Simulation summary

r2SCAN predicts that LiBaLuF6 (P312, no. 149) has a D_calc of 4.89 g cm⁻³, a decomposition energy (negative if stable) of 97 meV per atom and a cohesive energy of 5.45 eV atom⁻¹.
optB86b-vdW gives Rb2TlSn3I9 (P4/mmm, no. 123) a ΔHf of -0.73 eV atom⁻¹.
r2SCAN+rVV10 gives Na5AuBi2 (I4/mcm, no. 140) a D_calc of 5.56 g cm⁻³, a decomposition energy (negative if stable) of 161 meV per atom, a cohesive energy of 2.12 eV atom⁻¹ and a Fermi-level density of states of 0.13 per eV per atom.
HSEsol gives MgGaAlS4 (P4122) a calculated lowest direct bandgap of 2.21 eV, a D_calc of 3.23 g cm⁻³ and a decomposition energy (negative if stable) of 18 meV per atom.
PBE predicts that Au substituting for Pt in A15 Mo3Pt (Pm-3n) (25% Au) has an electronic DOS in a window of about ±0.4 eV centered on the Fermi energy of 0.889 states/eV per atom.
PBE gives AlB2-type YB2 (P6/mmm) a cell volume per atom of 12.1 A^3/atom. Experimentally, YB2 (P6/mmm) has a volume of 11.98 Å³/atom (diffraction).
r2SCAN gives LaHf4Zn8 (P4/mmm, no. 123) a D_calc of 9.58 g cm⁻³, a decomposition energy (negative if stable) of 44 meV per atom, a cohesive energy of 3.42 eV atom⁻¹ and a Fermi-level density of states of 0.60 per eV per atom.
PBE+D3(BJ)+SOC gives GaBP2 (P3m1, no. 156) (remark: doubtful: the gap is so narrow that the bands may be inverted) a mh* (harmonic average over directions) of 0.330 m₀.
LDA gives Li3Sb (lithium antimonide) (Fm-3m, no. 225) ((001)-plane biaxial strain: -1.6%) an effective mass of electrons of 0.38 m₀.
r2SCAN+rVV10 predicts that IrTaTe4 (P2_1/m, no. 11) has a net magnetic moment μ of 0.00 μB per atom.
HSE06 predicts that Ga4SnTeSe3 (Pnma) has a calculated electronic band gap of 1.99 eV.
r2SCAN predicts that GdTaGe (P4/nmm, no. 129) has a D_calc of 10.62 g cm⁻³, a decomposition energy (negative if stable) of -33 meV per atom, a cohesive energy of 5.97 eV atom⁻¹ and a Fermi-level density of states of 0.24 per eV per atom.